Simulation summary

## cubic perovskite CaKF3
HSE06 results
calculated least direct gap: 8.48 eV
lab value: CaKF3 (Pnma): band gap 10.86 eV

## rutile GeO2, -2.4% (001) biaxial strain
GGA-PBE results
volume: 9.6 Å³ per atom
lab value: unstrained GeO2 (P42/mnm): volume 9.21 Å³/atom (diffraction)

## antifluorite Li2Se (space group Fm-3m), under 4 GPa pressure
HSEsol results
calculated smallest direct gap: 4.764 eV

## cubic BaF2, under 7.5 GPa pressure
GGA-PBEsol results
remark: without LO-TO splitting
highest zone-center phonon: 288 cm⁻¹
lab value: BaF2 (fluorite, Fm-3m) at ambient pressure: highest zone-centre phonon 240.9 cm⁻¹ (single crystal, 300 K, Raman spectroscopy)